Computed values

- SrCuPdF$_{6}$ in C2: r2SCAN+U total magnetic moment per atom 0.3 μ_B/atom
- Rb2PbZnF6 in Fm-3m: HSE06+BSE electron–hole binding energy of the lowest direct excitonic state 1.202 eV, lowest optically allowed excitonic transition energy 5.172 eV, BSE refractive index at 589 nm 1.716
- ScPSe$_{3}$ in R-3: r2SCAN+rVV10 ΔH$_{f}$ -0.9 eV/atom
- CoRuO$_{4}$ in P2$_{1}$/c: r2SCAN+U formation energy relative to the convex hull 38 meV/atom, ρ$_{calc}$ 6.04 g cm⁻³
- Ba$_{2}$MgSnS$_{5}$ in Cmc2$_{1}$: r2SCAN+rVV10 (remark: without LO-TO splitting) highest phonon wavenumber at q = 0 (without LO–TO splitting) 385 cm^-1
- Ti$_{4}$C$_{3}$O(201) in Cmmm, terminated by Ti$_{4}$C$_{3}$O over Ti$_{4}$C$_{3}$O: r2SCAN surface energy σ 1.6 J/m2
- Mg$_{2}$NbO$_{3}$ in C2/m: CHGNet 0.3.0 (machine-learned potential) Debye temperature Θ$_{D}$ from the average sound velocity 426.2 K
- As$_{2}$Te$_{2}$Se in P2$_{1}$/c: HSE06 computed E$_{g}$^dir 1.19 eV
- CaMoN$_{2}$ in P6$_{3}$/mmc: r2SCAN lowest zone-centre optic mode frequency (negative when imaginary) 117.8 cm^-1
- Cr2MnZn in P4mm: r2SCAN electric field gradient V$_{zz}$ at Mn -2.22 ×10²¹ V/m², manganese electric field gradient (EFG) asymmetry parameter 0.00, abs(C$_{Q}$) for Mn 17.7 MHz, highest NQR transition frequency for Mn 5.32 MHz, electric field gradient V$_{zz}$ at Zn -2.58 ×10²¹ V/m², zinc electric field gradient (EFG) asymmetry parameter 0.00
- film of ZrSiSe(001) on Cu$_{2}$ZnSiS$_{4}$(010): r2SCAN+rVV10 closest atomic contact across the interface 3.41 Å, interface dipole 0.18 eV
- SrIrF$_{6}$·2H$_{2}$O in P2$_{1}$/c: r2SCAN C$_{46}$ 0.0 GPa
- F-43m InP(110) on F-43m CdSe(110): r2SCAN+rVV10 with HSE06 band edges valence-band offset (InP minus CdSe) 0.36 eV
- YCuMgTe$_{3}$ in P2$_{1}$/m, hole-type charge carriers: HSE06 with spin–orbit coupling Seebeck coefficient S at T = 600 K and doping concentration 1e+18 cm⁻³ 511 uV/K, Seebeck coefficient S at T = 600 K and doping concentration 1e+19 cm⁻³ 316 uV/K, Seebeck coefficient S at T = 600 K and doping concentration 1e+20 cm⁻³ 143 uV/K, Seebeck coefficient S at T = 600 K and doping concentration 1e+21 cm⁻³ 34 uV/K
- BiMnS$_{2}$Cl in Pnma: r2SCAN cell volume per atom 23 Å^3/atom [experiment: volume = 22.68 Å³/atom (diffraction)]
- MgPd on β-Ga2O3(001): r2SCAN interface energy E$_{int}$ -1.48 J/m2
- SrGe3Si in I4mm: PBEsol+D3(BJ) density of electronic states g(E) within roughly 0.2 eV on either side of the Fermi level 0.386 states/eV per atom
- Zr$_{2}$Cu$_{3}$AuAl$_{2}$ in P3m1: r2SCAN volume-normalized absorption cross section of a small nanosphere in water (400–700 nm) 12 μm²/μm³, volume-normalized absorption cross section of a small nanosphere in water (700–1350 nm) 4.9 μm²/μm³
- NbPd$_{3}$ in P6$_{3}$/mmc: r2SCAN phonon-limited basal-plane resistivity at room temperature 19.66 uOhm cm, c-axis ρ$_{e}$-ph at room temperature 44.49 uOhm cm, dimensionless electron–phonon coupling λ$_{el}$-ph 0.410, mean free path l$_{e}$ of conduction electrons at room temperature 9.090 nm
- La$_{6}$PtSe$_{3}$S$_{2}$ in P-1, C$_\text{i}^{0}$, 36-atom supercell: HSE06 density of electronic states g(E) within roughly 0.4 eV on either side of the Fermi level 0.418 states/eV per atom
- Fm-3m Al(110) on Ia-3 Sc2O3(110): r2SCAN+rVV10 with HSE06 band edges (remark: this method failed a lab check: a barrier's change between two metals on one substrate) Schottky barrier height for electrons 1.18 eV, Schottky barrier height for holes 4.51 eV
- GePSe in Pnna: r2SCAN+rVV10 ΔH$_{f}$ -0.2 eV/atom
- Ag$_{5}$AuCl$_{12}$ in P-1: r2SCAN+rVV10 largest spin magnetic moment in an atom-centered sphere 0.38 μ_B
- BaNiO3 in P63cm: r2SCAN+U computed E$_{g}$ 2.0 eV
- AgCdAlTe$_{3}$ in Cm: Boltzmann equation in r2SCAN+rVV10 relative coherence contribution to the lattice thermal conductivity at room temperature (BTE, r2SCAN) 3.58 %, ratio of κ$_{L}$ in the most conductive direction to that in the least conductive at room temperature (Boltzmann transport, r²SCAN) 1.32, minimum over directions of the lattice thermal conductivity κ$_{l}$ at room temperature from r2SCAN Boltzmann transport 1.55 W/(m K), average frequency-normalised phonon linewidth at room temperature (Boltzmann transport, r2SCAN) 3.27 %, average lattice thermal conductivity at room temperature (r2SCAN+rVV10) 1.74 W/(m K)
- Sc3InO6 in R3, on the lattice of Sc3VO6: r2SCAN computed lowest direct bandgap 4.960 eV
- P$_{3}$N$_{3}$Br$_{3}$F$_{3}$ in Cmc2$_{1}$: r2SCAN+rVV10 shifted to the HSE06 gap absorption threshold for vertical transitions at α = 1 μm⁻¹ 6.29 eV, computed energy difference ΔE (absorption onset minus band gap) 0.35 eV, absorption threshold for vertical transitions at α = 10 μm⁻¹ 6.74 eV, absorption coefficient at 589 nm from direct transitions 0.00 per μm, limiting efficiency of a 0.5-micrometre-thick solar cell based on the direct absorption spectrum 0.0 %
- Cu$_{7}$Ag(010) in Pmmm, terminated by Cu$_{3}$Ag over 4 Cu and, on the other side, terminated by 4 Cu over Cu$_{3}$Ag: r2SCAN mean E$_{surf}$ 1.62 J/m2, tensile surface stress averaged over both faces and all in-plane directions 1.9 N/m
- NaCsTa$_{2}$S$_{4}$ in P-3m1: PET-MAD-S 1.6 (machine-learned potential) cell volume per atom 20 Å^3/atom
- Ge$_{3}$As$_{2}$P(20-1) in C2/m: r2SCAN+rVV10 surface ionization potential 5.2 eV
- K2PbSnGeTe4 in Cm: LDA (remark: doubtful: it includes the strain energy of another functional's geometry) ΔH$_{f}$ -0.5 eV/atom
- Sc$_{5}$Ni$_{4}$Rh in P4/mmm: r2SCAN (remark: metallic, and in good metals electrons carry most of the heat) B/G 2.35, longitudinal sound velocity v$_{L}$ 5.71 km/s, sound velocity v$_{T}$ (shear mode) 2.97 km/s, Debye velocity 3.33 km/s, Debye temperature (Θ$_{D}$) 395 K, minimum phonon thermal conductivity 1.0 W/(m K)